DFT results

At the DFT (r2SCAN) level, As$_{2}$SnZn [R3m, No. 160] shows an energy of formation of -0.22 eV per atom. As measured, As2SnZn (I-42d) has a formation enthalpy of -0.152 eV/atom.

At the DFT (r2SCAN) level, Pd8BiAs2 [P-1] shows an energy of formation of -0.34 eV per atom.

According to DFT (PBEsol), Co3Rh5 [C2/m] has an energy of formation of 0.11 eV per atom.

According to DFT (r2SCAN), CaCu$_{2}$GeS$_{4}$ [I-42m, No. 121] has an energy of formation of -0.87 eV per atom.

At the DFT (r2SCAN) level, Bi$_{2}$ClErO$_{4}$ [P4/mmm, No. 123] shows an energy of formation of -2.26 eV per atom.

According to DFT (r2SCAN), CaHfPt$_{2}$ [P4/mmm, No. 123] has an energy of formation of -1.08 eV per atom.

According to DFT (r2SCAN), Pd6Ag3Ge [C2/m] has an energy of formation of -0.19 eV per atom.

According to SCAN, Cl$_{6}$InNa$_{3}$ [R3, No. 146] (remark: doubtful: it includes the strain energy of another functional's geometry) has an energy of formation of -1.81 eV per atom.

According to r2SCAN+rVV10, GeSe [Cmcm] has an energy of formation of -0.16 eV per atom. Measurements on GeSe (Pnma) find a formation enthalpy of -50.3 kJ/mol (298.15 K, fluorine combustion calorimetry).

At the r2SCAN+rVV10 level, C10H9I3N2 [P-1] shows an energy of formation of -0.04 eV per atom.

At the r2SCAN+rVV10 level, PTeY$_{2}$ [R-3m, No. 166] shows an energy of formation of -1.82 eV per atom.

According to r2SCAN+rVV10, Ca$_{2}$HfSb$_{4}$Y [P2/m, No. 10] has an energy of formation of -1.04 eV per atom.

According to TPSS, V2WC2 [Cmc21] (remark: doubtful: it includes the strain energy of another functional's geometry) has an energy of formation of -0.41 eV per atom.

According to DFT (r2SCAN), Eu$_{2}$NpO$_{6}$Sr [C2/m, No. 12] has an energy of formation of -3.25 eV per atom.

At the DFT (r2SCAN) level, CaO$_{6}$V$_{2}$ [Pmn2$_{1}$, No. 31] shows an energy of formation of -2.75 eV per atom. As measured, CaO6V2 (C2/m) has a formation enthalpy of -2330 kJ/mol (298 K).

According to r2SCAN+rVV10, Ba$_{4}$BiP [P4/mmm, No. 123] has an energy of formation of -0.99 eV per atom.

At the MS1 level, Au$_{3}$KS$_{2}$ [P-3m1, No. 164] shows an energy of formation of -0.45 eV per atom.

According to r2SCAN+rVV10, Y5Sc3Sb8 [R-3m] has an energy of formation of -1.29 eV per atom.

At the DFT (r2SCAN) level, Rh2Sb [Fm-3m] shows an energy of formation of -0.37 eV per atom.

According to r2SCAN+rVV10, S$_{4}$Se$_{2}$TiV$_{2}$ [P-3m1, No. 164] has an energy of formation of -1.19 eV per atom.

According to DFT (r2SCAN), GeIrMn [P-62m, No. 189] has an energy of formation of -0.39 eV per atom.

According to DFT (r2SCAN), CdCu$_{4}$Y [F-43m, No. 216] has an energy of formation of -0.25 eV per atom.

According to r2SCAN+rVV10, CeNiC2 [Amm2] has an energy of formation of -0.34 eV per atom.

According to DFT (r2SCAN), FeSi$_{2}$ [P4/mmm, No. 123] has an energy of formation of -0.22 eV per atom. In experiments on it, the formation enthalpy is -77.8 kJ/mol, or -0.269 eV/atom (tetragonal).

According to MS0, BeCu2I4 [I-42m] has an energy of formation of -0.43 eV per atom.

According to DFT (PBEsol), Ag$_{2}$PbS$_{2}$ [P-3m1, No. 164] has an energy of formation of -0.22 eV per atom.

At the PET-OMat-S (machine-learned potential) level, Ru8Co [I4/mmm] shows an energy of formation of 0.48 eV per atom.

At the r2SCAN+rVV10 level, Ba$_{2}$Bi$_{2}$KO$_{7}$ [I4mm, No. 107] shows an energy of formation of -1.97 eV per atom.

According to DFT-LDA, NaBiHf2O6 [Imm2] (remark: doubtful: it includes the strain energy of another functional's geometry) has an energy of formation of -3.01 eV per atom.

At the r2SCAN+rVV10 level, Bi$_{5}$Na$_{3}$NiSr [P2$_{1}$/m, No. 11] shows an energy of formation of -0.42 eV per atom.

According to r2SCAN+rVV10, C$_{18}$H$_{9}$Cl$_{3}$N$_{6}$O$_{3}$ [P-1, No. 2] has an energy of formation of -0.06 eV per atom.

At the DFT (r2SCAN) level, CaSn$_{3}$ [Pm-3m, No. 221] shows an energy of formation of -0.36 eV per atom. Measurements on CaSn3 (Pm-3m) find a formation enthalpy of -179.9 kJ/mol (powder, 298 K, experimental value quoted from Kubaschewski and Villa).